Experiments find that MoSe2 (drysdallite, P63/mmc, Z = 2) has a unit cell volume of 121 Å³.
Experiments find that Cd3Pr (probably Fe3Al type (D0_3), Fm-3m, Z = 4, originally reported as B32 structure) has a unit cell volume of 373 Å³.
Experiment gives ErAuIn (Fe2P type, P-62m, 9 atoms per cell) a unit cell volume of 196 Å³.
Experiment gives MgB2 (P6/mmm, 3 atoms per cell, polycrystal, 298 K, sintered 660 C 12 h then 1100 C 0.5 h, XRD Rietveld refinement) a unit cell volume of 29 Å³.
Experiments find that SiC (P63mc, Z = 6, diffraction) has a unit cell volume of 124 Å³.
Experiments find that CdNi (Fd-3m, 96 atoms per cell, 293 K, diffraction) has a unit cell volume of 1480 Å³.
Experiments find that Dy4Rh7Ge6 (U4Re7Si6 type, Im-3m, Z = 2) has a unit cell volume of 577 Å³.
Experiment gives ZnS (R3m, hexagonal axes, 96 atoms per cell, diffraction) a unit cell volume of 1900 Å³.